First-principles data

Formula & Symmetry & Case & expt. & Theory & Volume per atom [Å³/atom] \\
\hline
HfZr4Zn & P4/mmm & +1.5% biaxial strain in the (100) plane & - & PET-OMat-S (machine-learned potential) & 22.0 \\
InGa3P3As & Amm2 & -1% uniaxial strain along [001] & - & GFN1-xTB (tight binding) & 23.3 \\
La2Mn2Co15 & R-3m & - & - & r2SCAN meta-GGA & 13.4 \\
LaRuMnSi2 & I-4m2 & - & - & r2SCAN meta-GGA & 17.7 \\
MgFe2Pd8 & C2/m & - & - & r2SCAN meta-GGA & 14.7 \\
CoIn12V3O28 & Imm2 & - & - & r2SCAN meta-GGA & 11.9 \\
K3Bi3SnS8 & R-3m & - & - & r2SCAN+rVV10 & 27.9 \\
ZnZr3Ti2 & P4/mmm & - & - & HSE06 hybrid DFT & 19.9 \\
Fe2Zn3 & P-3m1 & - & - & PET-OMat-S (machine-learned potential) & 14.9 \\
InGaTe & P3m1 & ε_[0001] = +1%, uniaxial & - & DFT-LDA & 25.7 \\
Ba3PuRe2N8 & P-3m1 & - & - & r2SCAN meta-GGA & 17.8 \\
ScCrRh2 & P4/mmm & - & - & r2SCAN meta-GGA & 15.2 \\
Nb3VW4 & P4/mmm & - & - & r2SCAN meta-GGA & 16.2 \\
rocksalt PbS & - & - & volume = 26.06 Å³/atom (250 K, diffraction) & AM05 & 26.0 \\
hexagonal close-packed Al & - & - & Al (Fm-3m): volume = 16.41 Å³/atom (diffraction) & DFT-LDA & 16.0 \\
Ga4As2O9 & P2/m & - & - & HSEsol & 11.8 \\
Li2BeSiO4 & I-4 & - & Li2BeSiO4 (Pc): volume = 8.88 Å³/atom (diffraction) & r2SCAN+rVV10 & 8.7 \\
Y5Sn3N8 & R-3m & - & - & DFT (PBEsol) & 14.3 \\
MnP-type VS & - & - & volume = 14.11 Å³/atom (diffraction) & r2SCAN meta-GGA & 13.5 \\
ZrHf2Se6 & P-31m & - & - & rev-vdW-DF2 & 24.9 \\
PbSnSe2 & P4/mmm & under biaxial strain of -1.6% in the (001) plane & - & r2SCAN+SOC & 27.4 \\
rocksalt MgSe & Fm-3m & - & - & r2SCAN meta-GGA & 20.4 \\
Li2AgIn8 & P4/mmm & - & - & r2SCAN meta-GGA & 23.5 \\
Sr2Fe2OS2Br2 & I4/mmm & - & - & HSE06 hybrid DFT & 21.0 \\